Computed values

- Cu$_{2}$O(AsO$_{4}$) (Pc): HSE06 maximum absolute site-projected moment within Cu spheres 1.02 μB, maximum absolute site-projected moment within O spheres 0.25 μB
- FePO4 (P6422): HSE06 maximum absolute site-projected moment within Fe spheres 3.89 μB, maximum absolute site-projected moment within O spheres 0.11 μB [lab value: FePO4 (Pnma): ordered moment = 4.15 μB (for Fe, at 2 K, by neutron diffraction, on a powder)]
- CsMn$_{3}$O$_{6}$ (C2/m): HSE06 maximum absolute site-projected moment within Mn spheres 3.32 μB
- Mg14ZnCrO16 (Pmmm): HSE06 maximum absolute site-projected moment within Cr spheres 3.16 μB
- Na3ScCr2O6 (C2/m): HSE06 maximum absolute site-projected moment within Cr spheres 2.49 μB
- K$_{2}$U(PO$_{4}$)$_{2}$ (P$\bar{3}$): HSE06 maximum absolute site-projected moment within U spheres 1.71 μB
- MnHfTaO$_{6}$ (P4$_{2}$nm): HSE06 maximum absolute site-projected moment within Mn spheres 3.40 μB
- Er2CuGe4O12 (P-1): HSE06 (remark: 4f moments left out) maximum absolute site-projected moment within Cu spheres 0.77 μB
- CsNaBiF$_{6}$ (P$\bar{3}$1c): HSE06 maximum absolute site-projected moment within Bi spheres 0.15 μB, maximum absolute site-projected moment within F spheres 0.12 μB
- Cs2AgHgCl6 (I4/mmm): HSE06 maximum absolute site-projected moment within Ag spheres 0.36 μB, maximum absolute site-projected moment within Cl spheres 0.10 μB
- Fe$_{4}$O$_{3}$F$_{5}$ (Pc): HSE06 maximum absolute site-projected moment within Fe spheres 3.93 μB, maximum absolute site-projected moment within O spheres 0.15 μB
- CaAg$_{3}$F$_{6}$ (Cmmm): HSE06 maximum absolute site-projected moment within Ag spheres 0.55 μB, maximum absolute site-projected moment within F spheres 0.10 μB
- Na$_{3}$Cd$_{2}$FeO$_{6}$ (C2/m): HSE06 maximum absolute site-projected moment within Fe spheres 2.97 μB
- LiNiMnO4 (Imma): HSE06 maximum absolute site-projected moment within Mn spheres 2.65 μB, maximum absolute site-projected moment within Ni spheres 0.91 μB
- Ba$_{2}$CrO$_{4}$ (Pnma): HSE06 maximum absolute site-projected moment within Cr spheres 1.50 μB
- CsCu$_{2}$F$_{5}$ (P2$_{1}$/c): HSE06 maximum absolute site-projected moment within Cu spheres 0.83 μB
- Ag$_{2}$PO$_{4}$ (P2$_{1}$/m): HSE06 maximum absolute site-projected moment within Ag spheres 0.30 μB, maximum absolute site-projected moment within O spheres 0.16 μB
- BaLaTi$_{2}$O$_{5}$ (P4/mmm): HSE06 maximum absolute site-projected moment within Ti spheres 0.39 μB
- CuNi$_{5}$Se$_{8}$ (F$\bar{4}$3m): HSE06 maximum absolute site-projected moment within Ni spheres 1.22 μB, maximum absolute site-projected moment within Se spheres 0.14 μB, maximum absolute site-projected moment within Cu spheres 0.14 μB
- CoZr$_{6}$N$_{4}$ (Cmcm): HSE06 maximum absolute site-projected moment within Co spheres 1.59 μB
- K$_{2}$TeF$_{7}$ (C2/c): HSE06 maximum absolute site-projected moment within Te spheres 0.16 μB, maximum absolute site-projected moment within F spheres 0.13 μB
- CaNiH$_{3}$BP$_{2}$O$_{10}$ (C2/c): HSE06 maximum absolute site-projected moment within Ni spheres 1.75 μB
- K3AgCd2F9 (P-3m1): HSE06 maximum absolute site-projected moment within Ag spheres 0.64 μB
- Li$_{2}$Cr(AsO$_{4}$)(CO$_{3}$) (P2$_{1}$/m): HSE06 maximum absolute site-projected moment within Cr spheres 2.44 μB
- Ba$_{5}$Sr$_{2}$Nb$_{3}$O$_{15}$ (I4): HSE06 maximum absolute site-projected moment within O spheres 0.31 μB
- Fe$_{11}$O$_{12}$ (P$\bar{1}$): HSE06 maximum absolute site-projected moment within Fe spheres 3.92 μB, maximum absolute site-projected moment within O spheres 0.13 μB
- BaCoO$_{2}$ (P3$_{1}$21): HSE06 maximum absolute site-projected moment within Co spheres 2.40 μB
- ErCrO$_{4}$ (I4$_{1}$22): HSE06 (remark: 4f moments left out) maximum absolute site-projected moment within Cr spheres 0.79 μB
- CuBrCl (Cm): HSE06 maximum absolute site-projected moment within Cu spheres 0.60 μB, maximum absolute site-projected moment within Br spheres 0.17 μB, maximum absolute site-projected moment within Cl spheres 0.13 μB
- Na2ZnRh2O6 (C2/m): HSE06 maximum absolute site-projected moment within Rh spheres 0.57 μB
- Ag$_{2}$CrF$_{5}$ (Immm): HSE06 maximum absolute site-projected moment within Cr spheres 2.42 μB
- CuCd$_{2}$F$_{8}$ (C2/m): HSE06 maximum absolute site-projected moment within Cu spheres 0.66 μB, maximum absolute site-projected moment within F spheres 0.11 μB